{"formula": "ordered CdSe0.5S0.5", "sg": "Pmn21", "case": "+0.5% biaxial strain in the (001) plane", "xc": "revPBE", "remark": "doubtful", "reciprocal of the direction-averaged inverse hole effective mass [m_0]": 0.257}
{"formula": "GaN2Y", "sg": "P-4m2", "xc": "GGA-PBEsol", "calculated band-gap energy [eV]": 0.4}
{"formula": "CNTi2", "sg": "R-3m", "xc": "r2SCAN+rVV10", "calculated density [g/cm³]": 5.19, "E_compound − E_competing phases [meV atom⁻¹]": 2, "cohesive energy (E_coh) [eV/atom]": 7.14, "Fermi-level density of states [per eV per atom]": 0.33}
{"formula": "GdRhPb2", "sg": "Cmcm", "xc": "r²SCAN", "calculated density [g/cm³]": 11.75, "E_compound − E_competing phases [meV atom⁻¹]": 38, "cohesive energy (E_coh) [eV/atom]": 4.27, "Fermi-level density of states [per eV per atom]": 0.35}
{"formula": "O12V7", "sg": "P-1", "xc": "r2SCAN+U", "maximum local magnetic moment [μB]": 1.52, "FM stabilisation energy against the most favourable competing order [meV per magnetic atom]": 8}
{"formula": "perovskite CdCsF3", "xc": "GGA-PBEsol", "calculated direct band gap [eV]": 4.367}
{"formula": "delafossite AlCuO2", "sg": "R-3m", "xc": "HSE", "calculated direct gap Eg^dir [eV]": 4.00, "calculated density [g/cm³]": 5.11, "E_compound − E_competing phases [meV atom⁻¹]": -35, "experiment": "density 5.06 g/cm³ (delafossite)"}
{"formula": "Ra2NbMoO6", "sg": "Fm-3m", "xc": "HSE", "calculated density [g/cm³]": 8.68}
{"formula": "BiCo2KO6", "sg": "P312", "xc": "r2SCAN+rVV10", "V/N [Å³ per atom]": 15}
{"formula": "BaGa2O4", "sg": "Ama2", "xc": "r²SCAN", "calculated density [g/cm³]": 5.12, "E_compound − E_competing phases [meV atom⁻¹]": 11, "cohesive energy (E_coh) [eV/atom]": 5.17}
{"formula": "(10-10)-oriented 2H-CSi surface", "sg": "P63mc", "case": "13.3 Å film, hydrogen-capped", "xc": "HSE06@PBE", "calculated direct band gap [eV]": 3.969, "experiment": "bulk CSi (3C, F-43m): smallest direct gap 6.0 eV (298 K)"}
{"formula": "BrF4Rb", "sg": "I4/mcm", "xc": "r²SCAN", "magnetic moment [μB per atom]": 0.0}
{"formula": "AgClSb2Se3", "sg": "P21/m", "xc": "r2SCAN+rVV10", "magnetic moment [μB per atom]": 0.0}
{"formula": "PdRh", "sg": "Pmmn", "case": "2 + 2 superlattice", "xc": "DFT-LDA", "calculated band-gap energy [eV]": 0.0}
{"formula": "beta-B4CaO7", "xc": "HSE", "calculated band-gap energy [eV]": 8.6}
{"formula": "Hf2ZrB6", "sg": "R-3m", "xc": "GGA-PBEsol", "V/N [Å³ per atom]": 10}
{"formula": "F6K2RhTl", "sg": "R3", "xc": "GGA-PBEsol", "magnetic moment [μB per atom]": 0.0}
{"formula": "GeMgN2", "sg": "P3m1", "xc": "PBE+D3", "lowest optical phonon frequency at Γ (imaginary shown as negative) [cm-1]": 151.9}
{"formula": "Eu2IrRh3", "sg": "P63/mmc", "xc": "r²SCAN", "V/N [Å³ per atom]": 18}
{"formula": "Cl3CrTl", "sg": "C2/c", "xc": "r2SCAN+rVV10", "ΔHf [eV/atom]": -1.4}
{"formula": "ordered Hf0.5Zr0.5N", "sg": "P-6m2", "xc": "PET-OMAD-S (machine-learned potential)", "compression modulus [GPa]": 236}
{"formula": "B3Rh7", "sg": "P63mc", "xc": "r²SCAN", "calculated density [g/cm³]": 10.78, "E_compound − E_competing phases [meV atom⁻¹]": 14, "cohesive energy (E_coh) [eV/atom]": 5.93, "Fermi-level density of states [per eV per atom]": 0.96, "experiment": "density 10.823 g/cm³ (X-ray)"}
{"formula": "KSe4V2", "sg": "P-1", "xc": "GGA-PBE", "magnetic moment [μB per atom]": 0.0}
{"formula": "KMgSb", "sg": "P4/nmm", "xc": "r²SCAN", "V/N [Å³ per atom]": 32, "experiment": "volume 31.65 Å³/atom (diffraction)"}